Computed values

Formula & Space group & experiment & Method & Remark & Result \\
\hline
PaKO$_3$ & Pm$\bar{3}$m & - & r2SCAN+rVV10 & - & mass density 6.44 g/cc; E$_{hull}$ (compound itself excluded from the hull) -62 meV/atom; cohesive energy (E$_{coh}$) 6.66 eV/atom \\
zinc-blende BiIn & - & - & r2SCAN+rVV10 & - & mass density 7.10 g/cc; E$_{hull}$ (compound itself excluded from the hull) -39 meV/atom; cohesive energy (E$_{coh}$) 2.64 eV/atom; total density of states (TDOS) at E$_F$ 0.02 per eV per atom \\
Ag4HfF10 & I4/m & - & r²SCAN & - & mass density 6.63 g/cc \\
NbNOF6 & R3 & - & r2SCAN+rVV10 & - & mass density 3.30 g/cc; E$_{hull}$ (compound itself excluded from the hull) -46 meV/atom; cohesive energy (E$_{coh}$) 4.65 eV/atom \\
MgBe3P2N6 & P1 & - & r²SCAN & - & mass density 3.208 g/cc; mean nearest-neighbour (NN) spacing 1.678 Å; a-axis lattice constant 4.610 Å; b 5.051 Å; lattice parameter c 5.060 Å; avg. distance from Mg to its 4 NNs 2.045 Å \\
Mo$_2$W$_3$Nb$_2$ & I4/mmm & - & r²SCAN & - & mass density 13.48 g/cc; E$_{hull}$ (compound itself excluded from the hull) 20 meV/atom; cohesive energy (E$_{coh}$) 6.94 eV/atom; total density of states (TDOS) at E$_F$ 0.46 per eV per atom \\
amorphous silicon aluminum scandium oxide (Al/(Si+Al+Sc) = 0.31, Sc/(Si+Al+Sc) = 0.08) & - & - & a learned potential & - & ρ 2.460 g/cc; number of atoms per unit volume 71.673 atoms/nm³; average coordination number of the cations 4.186 \\
V$_3$AlO$_9$ & C2/c & - & r²SCAN & - & mass density 2.84 g/cc; E$_{hull}$ (compound itself excluded from the hull) 7 meV/atom; cohesive energy (E$_{coh}$) 5.97 eV/atom \\
SnKCs$_3$O$_4$ & Cc & - & r²SCAN & - & mass density 4.68 g/cc; E$_{hull}$ (compound itself excluded from the hull) 5 meV/atom; cohesive energy (E$_{coh}$) 3.59 eV/atom \\
NiCs$_2$H$_5$ & P4/mmm & - & r²SCAN & - & mass density 3.573 g/cc; mean nearest-neighbour (NN) spacing 1.948 Å; a-axis lattice constant 6.347 Å; lattice parameter c 3.803 Å; average H-site bond length (first coordination sphere) 1.651 Å \\
Li2BaNb4O8 & P21/m & - & r2SCAN+rVV10 & - & mass density 6.20 g/cc; E$_{hull}$ (compound itself excluded from the hull) 28 meV/atom; cohesive energy (E$_{coh}$) 6.46 eV/atom \\
a-Ge–As–S (6 at.% Ge, 15 at.% As and 79 at.% S) & - & - & r2SCAN+rVV10 & a learned potential made the glass & ρ 2.51 g/cc \\
MgGa2SnN4 & Pmn21 & - & rev-vdW-DF2 & - & mass density 5.48 g/cc; E$_{hull}$ (compound itself excluded from the hull) 19 meV/atom \\
Co$_2$Cu$_2$AgCaGe$_2$O$_{12}$ & Pnnn & - & r²SCAN & - & mass density 6.44 g/cc; E$_{hull}$ (compound itself excluded from the hull) 69 meV/atom; cohesive energy (E$_{coh}$) 4.57 eV/atom \\
RuNiSmGe$_2$ & I$\bar{4}$m2 & - & GGA-PBEsol & - & mass density 8.888 g/cc; mean nearest-neighbour (NN) spacing 2.542 Å; a-axis lattice constant 4.019 Å; lattice parameter c 10.53 Å; average nearest-neighbor distance at the 16-coordinate Sm site 3.226 Å \\
alpha-CuI$_2$O$_6$ & - & density 5.275 g/cm³ (α, monoclinic) & r2SCAN+U+rVV10 & - & mass density 5.43 g/cc; E$_{hull}$ (compound itself excluded from the hull) -57 meV/atom \\
RuY$_6$Sb$_2$ & P$\bar{6}$2m & - & r2SCAN+rVV10 & - & mass density 5.99 g/cc \\
Pd$_3$Te$_4$ & P$\bar{3}$m1 & - & r2SCAN+rVV10 & - & mass density 8.70 g/cc; cohesive energy (E$_{coh}$) 3.68 eV/atom; total density of states (TDOS) at E$_F$ 0.483 per eV per atom \\
rock-salt CsH & - & density 3410 kg/m³ (298 K), a = 6.376 Å (diffraction) & GGA-PBEsol & - & mass density 3.642 g/cc; mean nearest-neighbour (NN) spacing 3.125 Å; a-axis lattice constant 6.251 Å; average nearest-neighbor distance at the 6-coordinate Cs site 3.125 Å \\
CsNaGa2H8 & R-3 & - & r²SCAN & - & mass density 2.52 g/cc; E$_{hull}$ (compound itself excluded from the hull) 5 meV/atom; cohesive energy (E$_{coh}$) 2.39 eV/atom \\
Ba2Mg3F10 & C2/m & - & r²SCAN & - & mass density 4.51 g/cc; E$_{hull}$ (compound itself excluded from the hull) -3 meV/atom; cohesive energy (E$_{coh}$) 5.19 eV/atom \\
Dy2PdGeO6 & P21/c & - & r²SCAN & - & mass density 8.32 g/cc; E$_{hull}$ (compound itself excluded from the hull) 77 meV/atom \\
CuIrNd$_2$ & P2$_1$/m & - & r²SCAN & - & mass density 9.71 g/cc; E$_{hull}$ (compound itself excluded from the hull) -13 meV/atom; total density of states (TDOS) at E$_F$ 0.67 per eV per atom \\
Zr2VAlN2 & Imm2 & - & r²SCAN & - & mass density 5.741 g/cc; mean nearest-neighbour (NN) spacing 2.061 Å; a-axis lattice constant 4.223 Å; b 4.501 Å; lattice parameter c 8.779 Å; average nearest-neighbor distance at the 3-coordinate Zr site 2.181 Å \\
Cr$_2$CaO$_4$ & Pmmn & Cr2CaO4 (phase not stated): density 4.8 g/cm³ (pycnometry) & r2SCAN+U & - & mass density 4.22 g/cc; E$_{hull}$ (compound itself excluded from the hull) 11 meV/atom \\
Ni$_6$Fe$_5$Ge & P4/mmm & - & r²SCAN & - & mass density 8.61 g/cc; E$_{hull}$ (compound itself excluded from the hull) 29 meV/atom; cohesive energy (E$_{coh}$) 4.70 eV/atom; total density of states (TDOS) at E$_F$ 0.65 per eV per atom \\
VLa$_3$O$_7$ & Cm & - & r²SCAN & - & mass density 5.87 g/cc; E$_{hull}$ (compound itself excluded from the hull) 88 meV/atom; cohesive energy (E$_{coh}$) 6.68 eV/atom \\
SrCoMoN3 & P21 & - & r2SCAN+rVV10 & - & mass density 5.43 g/cc; E$_{hull}$ (compound itself excluded from the hull) 79 meV/atom; cohesive energy (E$_{coh}$) 5.20 eV/atom \\
InZnLuY & I$\bar{4}$m2 & - & GGA-PBEsol & - & mass density 8.018 g/cc; mean nearest-neighbour (NN) spacing 3.103 Å; avg. distance from Y to its 8 NNs 3.103 Å; avg. distance from Lu to its 8 NNs 3.103 Å \\
sulvanite-type Cu3VTe4 & P-43m & - & r2SCAN+rVV10 & - & mass density 6.25 g/cc; E$_{hull}$ (compound itself excluded from the hull) -26 meV/atom; cohesive energy (E$_{coh}$) 3.69 eV/atom \\
RhSr$_3$O$_5$ & Pnma & - & r²SCAN & - & mass density 5.42 g/cc; E$_{hull}$ (compound itself excluded from the hull) 137 meV/atom; cohesive energy (E$_{coh}$) 5.04 eV/atom \\
KTiCd$_5$ & P4/nmm & - & r²SCAN & - & mass density 5.82 g/cc; E$_{hull}$ (compound itself excluded from the hull) 117 meV/atom; cohesive energy (E$_{coh}$) 1.55 eV/atom; total density of states (TDOS) at E$_F$ 0.52 per eV per atom \\